Calculated properties

- Sr2CoRuO6 (C2/m): r2SCAN+U bulk over shear modulus 2.30, longitudinal sound speed 6.57 km/s, transverse sound speed 3.45 km/s, mean sound speed 3.86 km/s, Debye temperature 502 K, minimum lattice thermal conductivity 1.4 W/(m K)
- ZnSnAsP (I2₁2₁2₁): DFT (r2SCAN) bulk over shear modulus 1.72, longitudinal sound speed 4.88 km/s, transverse sound speed 2.79 km/s, mean sound speed 3.11 km/s, Debye temperature 321 K, minimum lattice thermal conductivity 0.70 W/(m K)
- C₂₂H₂₆Br₂N₂O₂ (P1̄): r2SCAN+rVV10 bulk over shear modulus 2.02, longitudinal sound speed 3.60 km/s, transverse sound speed 1.96 km/s, mean sound speed 2.19 km/s, Debye temperature 310 K, minimum lattice thermal conductivity 0.95 W/(m K)
- HfOsSi (P-62m): DFT (r2SCAN) (remark: metallic, and in good metals electrons carry most of the heat) bulk over shear modulus 1.85, longitudinal sound speed 5.37 km/s, transverse sound speed 3.01 km/s, mean sound speed 3.35 km/s, Debye temperature 399 K, minimum lattice thermal conductivity 1.0 W/(m K)
- Remeika phase Sm₃Rh₄Sn₁₃: DFT (r2SCAN) (remark: metallic, and in good metals electrons carry most of the heat) bulk over shear modulus 1.95, longitudinal sound speed 4.24 km/s, transverse sound speed 2.34 km/s, mean sound speed 2.61 km/s, Debye temperature 274 K, minimum lattice thermal conductivity 0.62 W/(m K)
- Y₂Pd₂Si (C2/c): DFT (r2SCAN) (remark: metallic, and in good metals electrons carry most of the heat) bulk over shear modulus 3.46, longitudinal sound speed 4.64 km/s, transverse sound speed 2.12 km/s, mean sound speed 2.39 km/s, Debye temperature 262 K, minimum lattice thermal conductivity 0.67 W/(m K)
- MoNiPt₆ (C2/m): DFT (r2SCAN) (remark: metallic, and in good metals electrons carry most of the heat) bulk over shear modulus 2.70, longitudinal sound speed 4.57 km/s, transverse sound speed 2.28 km/s, mean sound speed 2.55 km/s, Debye temperature 310 K, minimum lattice thermal conductivity 0.84 W/(m K)
- YPdAu (I4mm): DFT (r2SCAN) (remark: metallic, and in good metals electrons carry most of the heat) bulk over shear modulus 3.01, longitudinal sound speed 3.79 km/s, transverse sound speed 1.82 km/s, mean sound speed 2.04 km/s, Debye temperature 224 K, minimum lattice thermal conductivity 0.56 W/(m K)
- MgSc₂HfS₆ (R3): DFT (r2SCAN) bulk over shear modulus 2.22, longitudinal sound speed 5.93 km/s, transverse sound speed 3.14 km/s, mean sound speed 3.51 km/s, Debye temperature 379 K, minimum lattice thermal conductivity 0.89 W/(m K)
- SrYIrO₆ (P3̄1c): DFT (r2SCAN) bulk over shear modulus 2.26, longitudinal sound speed 4.85 km/s, transverse sound speed 2.56 km/s, mean sound speed 2.86 km/s, Debye temperature 345 K, minimum lattice thermal conductivity 0.91 W/(m K)
- CoNi₈Rh₄ (C2/m): DFT (r2SCAN) (remark: metallic, and in good metals electrons carry most of the heat) bulk over shear modulus 2.20, longitudinal sound speed 5.93 km/s, transverse sound speed 3.15 km/s, mean sound speed 3.52 km/s, Debye temperature 461 K, minimum lattice thermal conductivity 1.3 W/(m K)
- Cs₆Bi₄O₉ (P1̄): DFT (r2SCAN) bulk over shear modulus 2.53, longitudinal sound speed 2.31 km/s, transverse sound speed 1.18 km/s, mean sound speed 1.32 km/s, Debye temperature 133 K, minimum lattice thermal conductivity 0.30 W/(m K)
- Pr2CBr (P63/mmc): DFT (r2SCAN) (remark: metallic, and in good metals electrons carry most of the heat) bulk over shear modulus 1.72, longitudinal sound speed 4.36 km/s, transverse sound speed 2.50 km/s, mean sound speed 2.78 km/s, Debye temperature 286 K, minimum lattice thermal conductivity 0.62 W/(m K)
- Nb2Au (Fmmm): DFT (r2SCAN) (remark: metallic, and in good metals electrons carry most of the heat) bulk over shear modulus 3.59, longitudinal sound speed 4.53 km/s, transverse sound speed 2.04 km/s, mean sound speed 2.30 km/s, Debye temperature 264 K, minimum lattice thermal conductivity 0.71 W/(m K)
- Hf₃Ru₂Au (P4/mmm): DFT (r2SCAN) (remark: metallic, and in good metals electrons carry most of the heat) bulk over shear modulus 2.46, longitudinal sound speed 4.43 km/s, transverse sound speed 2.28 km/s, mean sound speed 2.55 km/s, Debye temperature 291 K, minimum lattice thermal conductivity 0.73 W/(m K)
- Sr2HoTaO6 (P21/c): DFT (r2SCAN) bulk over shear modulus 1.85, longitudinal sound speed 6.00 km/s, transverse sound speed 3.36 km/s, mean sound speed 3.74 km/s, Debye temperature 462 K, minimum lattice thermal conductivity 1.2 W/(m K)
- NiIr₂ (C2/m): DFT (r2SCAN) (remark: metallic, and in good metals electrons carry most of the heat) bulk over shear modulus 2.44, longitudinal sound speed 5.04 km/s, transverse sound speed 2.60 km/s, mean sound speed 2.91 km/s, Debye temperature 366 K, minimum lattice thermal conductivity 1.0 W/(m K)
- LaRh3Si2 (P6/mmm): DFT (r2SCAN) (remark: metallic, and in good metals electrons carry most of the heat) bulk over shear modulus 1.79, longitudinal sound speed 6.09 km/s, transverse sound speed 3.44 km/s, mean sound speed 3.83 km/s, Debye temperature 447 K, minimum lattice thermal conductivity 1.1 W/(m K); vs experiment: LaRh3Si2 (orthorhombic ErRh3Si2 type, Imma): Debye temperature = 428 K (ceramic, calorimetric, low-temperature specific heat)
- Y₃GaC (Imma): DFT (r2SCAN) (remark: metallic, and in good metals electrons carry most of the heat) bulk over shear modulus 1.38, longitudinal sound speed 5.65 km/s, transverse sound speed 3.43 km/s, mean sound speed 3.79 km/s, Debye temperature 398 K, minimum lattice thermal conductivity 0.87 W/(m K)
- C₁₂H₁₂BiCl₃N₂ (P1̄): r2SCAN+rVV10 bulk over shear modulus 2.46, longitudinal sound speed 3.36 km/s, transverse sound speed 1.73 km/s, mean sound speed 1.94 km/s, Debye temperature 251 K, minimum lattice thermal conductivity 0.72 W/(m K)
- Sc₃Zn (Immm): DFT (r2SCAN) (remark: metallic, and in good metals electrons carry most of the heat) bulk over shear modulus 1.45, longitudinal sound speed 5.68 km/s, transverse sound speed 3.41 km/s, mean sound speed 3.77 km/s, Debye temperature 403 K, minimum lattice thermal conductivity 0.90 W/(m K)
- Sc₂Zn₃Al₃ (Amm2): DFT (r2SCAN) (remark: metallic, and in good metals electrons carry most of the heat) bulk over shear modulus 2.03, longitudinal sound speed 5.64 km/s, transverse sound speed 3.07 km/s, mean sound speed 3.43 km/s, Debye temperature 400 K, minimum lattice thermal conductivity 1.0 W/(m K)
- FeH₂C₈O₈F₁₂ (P1̄): r2SCAN+U+rVV10 bulk over shear modulus 2.40, longitudinal sound speed 2.82 km/s, transverse sound speed 1.46 km/s, mean sound speed 1.63 km/s, Debye temperature 213 K, minimum lattice thermal conductivity 0.62 W/(m K)
- Ca₃BiO₆ (R3̄): DFT (r2SCAN) (remark: metallic, and in good metals electrons carry most of the heat) bulk over shear modulus 4.58, longitudinal sound speed 5.17 km/s, transverse sound speed 2.13 km/s, mean sound speed 2.41 km/s, Debye temperature 289 K, minimum lattice thermal conductivity 0.86 W/(m K)
- BaCaSnSb₂ (Cmc2₁): r2SCAN+rVV10 bulk over shear modulus 2.09, longitudinal sound speed 3.22 km/s, transverse sound speed 1.74 km/s, mean sound speed 1.95 km/s, Debye temperature 177 K, minimum lattice thermal conductivity 0.35 W/(m K)
- TiCoGe₂ (Pbam): DFT (r2SCAN) (remark: metallic, and in good metals electrons carry most of the heat) bulk over shear modulus 1.79, longitudinal sound speed 5.96 km/s, transverse sound speed 3.37 km/s, mean sound speed 3.75 km/s, Debye temperature 464 K, minimum lattice thermal conductivity 1.2 W/(m K)
- Ni3Sn (Pmmn): DFT (r2SCAN) (remark: metallic, and in good metals electrons carry most of the heat) bulk over shear modulus 2.81, longitudinal sound speed 5.32 km/s, transverse sound speed 2.61 km/s, mean sound speed 2.93 km/s, Debye temperature 376 K, minimum lattice thermal conductivity 1.1 W/(m K)
- Na₂WO₂F₄ (Pbcn): DFT (r2SCAN) bulk over shear modulus 2.29, longitudinal sound speed 3.77 km/s, transverse sound speed 1.98 km/s, mean sound speed 2.22 km/s, Debye temperature 275 K, minimum lattice thermal conductivity 0.75 W/(m K)
- Ti4Sn2C (I4/mmm): DFT (r2SCAN) (remark: metallic, and in good metals electrons carry most of the heat) bulk over shear modulus 2.03, longitudinal sound speed 5.73 km/s, transverse sound speed 3.12 km/s, mean sound speed 3.49 km/s, Debye temperature 401 K, minimum lattice thermal conductivity 0.99 W/(m K)
- Pb2Hg4O(NO3)6 (Fd-3m): DFT (r2SCAN) bulk over shear modulus 4.65, longitudinal sound speed 3.03 km/s, transverse sound speed 1.24 km/s, mean sound speed 1.40 km/s, Debye temperature 169 K, minimum lattice thermal conductivity 0.50 W/(m K)
- Cu(BF₄)F (P4/n): DFT (r2SCAN) bulk over shear modulus 3.13, longitudinal sound speed 4.35 km/s, transverse sound speed 2.06 km/s, mean sound speed 2.32 km/s, Debye temperature 313 K, minimum lattice thermal conductivity 0.97 W/(m K)
- MnNi₂Cu (P4/mmm): DFT (r2SCAN) (remark: metallic, and in good metals electrons carry most of the heat) bulk over shear modulus 2.18, longitudinal sound speed 5.72 km/s, transverse sound speed 3.05 km/s, mean sound speed 3.41 km/s, Debye temperature 450 K, minimum lattice thermal conductivity 1.3 W/(m K)